[a hybrid's calculation of manganese's light (HSE06 ΔSCF on r2SCAN+U's structure, scaled to measurement)] Ca2YMg2Ge2O8(AsO4) (I4_1/acd, tetragonal): Mn²⁺ emission energy = 2.12 eV
[a hybrid's calculation of manganese's light (HSE06 ΔSCF on r2SCAN+U's structure, scaled to measurement)] MgS5Br4 (P1, triclinic): Mn²⁺ emission energy = 2.34 eV
[a hybrid's calculation of manganese's light (HSE06 ΔSCF on r2SCAN+U's structure, scaled to measurement)] CaBi2Ta2O9 (Cmc21): Mn²⁺ emission energy = 2.078 eV
[a hybrid's calculation of manganese's light (HSE06 ΔSCF on r2SCAN+U's structure, scaled to measurement)] MgZnSnO4 (P4122): Mn²⁺ emission energy = 2.42 eV
[a hybrid's calculation of manganese's light (HSE06 ΔSCF on r2SCAN+U's structure, scaled to measurement)] Ca2Sn3O8 (calcium tin oxide) (C2/m, monoclinic): Mn²⁺ emission energy = 2.035 eV
[a hybrid's calculation of manganese's light (HSE06 ΔSCF on r2SCAN+U's structure, scaled to measurement)] Ca4Nb2O9 (calcium niobium oxide) (P2_1/c, monoclinic), ion: Mn2+: Mn²⁺ emission energy = 1.68 eV
[a hybrid's calculation of manganese's light (HSE06 ΔSCF on r2SCAN+U's structure, scaled to measurement)] wurtsalt ZnZrN2: Mn²⁺ emission energy = 1.761 eV
[a hybrid's calculation of manganese's light (HSE06 ΔSCF on r2SCAN+U's structure, scaled to measurement)] NaAgMgSiO4 (Pc): Mn²⁺ emission energy = 2.33 eV
[a hybrid's calculation of manganese's light (HSE06 ΔSCF on r2SCAN+U's structure, scaled to measurement)] CaAl2O4 (P21/m): Mn²⁺ emission energy = 1.813 eV